{"formula": "silver indium tungstate", "sg": "C2/c", "case": "at 300 K", "xc": "r2SCAN", "lattice thermal conductivity κ_L in the a direction [W/(m·K)]": 3.2, "LTC along the b-axis [W/(m·K)]": 2.4, "lattice thermal conductivity along the c axis [W/(m·K)]": 5.7}
{"formula": "C1 Sn1 Y2", "sg": "R-3m", "xc": "r2SCAN", "calculated band gap [eV]": 0.0}
{"formula": "lanthanum calcium oxyborate", "sg": "Cm", "xc": "r2SCAN", "energy spacing of the two uppermost valence bands [eV]": 0.24}
{"formula": "hexagonal nickel(II) telluride", "case": "(20-21) slab", "xc": "r2SCAN", "E_vac − E_F [eV]": 4.7}
{"formula": "As1 Ge3 Te6", "sg": "P2_1/m", "xc": "r2SCAN+D4", "total magnetic moment per atom [μ_B/atom]": 0.0}
{"formula": "Br2 Cl6 Ga2 Mg1", "sg": "P-3", "xc": "r2SCAN+rVV10", "conduction-band effective mass [m₀]": 0.71}
{"formula": "AuCu3-type LaPd3", "xc": "r2SCAN", "rms vibrational amplitude of lanthanum along a single axis at T = 0 K [angstrom]": 0.035, "rms vibrational amplitude of palladium along a single axis at T = 0 K [angstrom]": 0.041}
{"formula": "titanium dichloride", "case": "Zr substitutional on Ti (Zr(Ti)) in a sheet, 1 in 12", "xc": "r2SCAN+D3(BJ)", "EA [eV]": 3.3}
{"formula": "Se1 Ta2", "sg": "P4/nmm", "xc": "HSE06", "calculated band gap [eV]": 0.0, "experiment": "band gap 0 eV (a metal, no gap)"}
{"formula": "La1 P1 Se1", "sg": "Pnma", "xc": "r2SCAN+rVV10", "energy spacing of the two uppermost valence bands [eV]": 0.00}
{"formula": "A15 Nb3Si", "sg": "Pm-3n", "case": "-0.75% biaxial strain in the (001) plane", "xc": "HSE06", "D(E) averaged from about 0.2 eV below to about 0.2 eV above E_F [states/eV per atom]": 0.820}
{"formula": "Ca7 Ge6", "sg": "Pnma", "xc": "r2SCAN", "G-modulus [GPa]": 31.5, "Young's modulus [GPa]": 77.0, "transverse contraction ratio": 0.22, "density [g/cm³]": 3.57, "bulk modulus −V(∂P/∂V) [GPa]": 45.7, "A_U": 0.17}
{"formula": "Ag1 Bi2 Ca3 Sn3", "sg": "P-62m", "xc": "r2SCAN+rVV10", "optical reflectivity R at 450 nm [%]": 58, "optical reflectivity R at 550 nm [%]": 49, "optical reflectivity R at 633 nm [%]": 46, "optical reflectivity R at 650 nm [%]": 45}
{"formula": "Ga2 Hf1 O5", "sg": "Cmcm", "xc": "r2SCAN", "total magnetic moment per atom [μ_B/atom]": 0.0}
{"formula": "Cu1 Ni2 Sn1", "sg": "I4/mmm", "case": "+2% biaxial strain in the (001) plane", "xc": "HSE06", "remark": "doubtful: it relaxed to a cell whose proportions differ from the given one's by over 8%; without LO-TO splitting", "highest optical phonon frequency at Γ [cm^-1]": 232}
{"formula": "rock-salt magnesium oxide", "case": "Cr at an interstitial site (Cr(i))", "xc": "HSE06", "zero-phonon line (ZPL) for electron capture at q = +3 [eV]": 3.77, "Franck-Condon shift d_FC for capture of an electron by a center of charge +3 [eV]": 1.80, "luminescence band maximum for radiative capture of an electron by the defect with charge +3 [eV]": 1.97, "300 K emission peak width (FWHM) for capture of a CBM electron by the +3 charge state [eV]": 0.91}
{"formula": "lanthanum aluminate", "sg": "Cmcm", "case": "Si substitutional on Al (Si(Al)), site 8g at 0.13 0.79 0.25", "xc": "r2SCAN with HSE06 band edges", "remark": "further charges may be stable", "E(-1/+1) - E_VBM [eV]": 5.49, "E_CBM - E(-1/+1) [eV]": 0.59}
{"formula": "Al6 Ba1 Sr2", "sg": "P6/mmm", "xc": "r2SCAN", "volume-normalized absorption cross section of a small nanosphere in water (400–700 nm) [μm²/μm³]": 15, "volume-normalized absorption cross section of a small nanosphere in water (700–1350 nm) [μm²/μm³]": 7.2}
{"formula": "Mo1 Pt2 Si3", "sg": "Pmc2_1", "xc": "r2SCAN", "formation energy from the elements [eV/atom]": -0.6}
{"formula": "Cs1 Nb5 O13", "sg": "C2/m", "xc": "r2SCAN", "G-modulus [GPa]": 29, "Young's modulus [GPa]": 78}
{"formula": "Ge1 In1 O3", "sg": "C2/c", "xc": "r2SCAN", "G-modulus [GPa]": 36.5, "Young's modulus [GPa]": 97.4, "transverse contraction ratio": 0.33, "density [g/cm³]": 5.66, "bulk modulus −V(∂P/∂V) [GPa]": 97.3, "A_U": 0.73}
{"formula": "As1 Sr1", "sg": "Immm", "xc": "r2SCAN+rVV10", "As quadrupolar coupling magnitude [MHz]": 234, "highest-frequency As NQR line [MHz]": 117}
{"formula": "Al2 Be3 Co2 Rh4", "sg": "I4/mmm", "xc": "r2SCAN", "decomposition energy ΔE_d (compound minus competing phases) [meV per atom]": 26, "N(E_F) [per eV per atom]": 0.31}
{"formula": "Ba3 Mg1 O4", "sg": "P4/nmm", "xc": "r2SCAN", "density [g/cm³]": 5.70, "decomposition energy ΔE_d (compound minus competing phases) [meV per atom]": 18, "E_coh [eV/atom]": 5.19}